Simulation summary

We ran HSE06 on Ba2ZnP2 (space group Ibam) and found that its calculated direct gap Eg^dir is 1.40 eV.
When strontium thioaluminate (space group I-4, No. 82) is calculated with HSEsol, the enthalpy of formation is -1.58 eV/atom.
We ran r2SCAN+rVV10 on α-quartz GeO2 (space group P3121) and found that its theoretical density is 4.39 g/cm3 and its E_coh is 5.05 eV/atom. When it is measured, the density is 4.23 g/cm³ (trigonal, C8 type) and the cohesive energy is 4.9094 eV per atom (hexagonal, 0 K).
We ran PBEsol on TiSi3C4 (space group P3m1, No. 156) and found that its unit-cell edge length a is 3.122 Å, its c is 10.38 Å, its theoretical density is 3.413 g/cm3 and its average distance from each atom to its closest neighbor is 1.905 Å.
We ran PBE on rocksalt strontium sulfide (space group Fm-3m, No. 225) and found that its compression modulus is 49 GPa. Measurements on it find a bulk modulus of 58 GPa (powder).
When MnTcO3 (space group R3c, No. 161) is calculated with PBE+U, the average volume per atom is 11.3 Å³/atom.
We ran r2SCAN on BeZn2AsP (space group R3m, No. 160) and found that its enthalpy of formation is -0.18 eV/atom.
When copper cadmium germanium sulfide (space group I-42m, No. 121) is calculated with HSEsol, the enthalpy of formation is -0.55 eV/atom.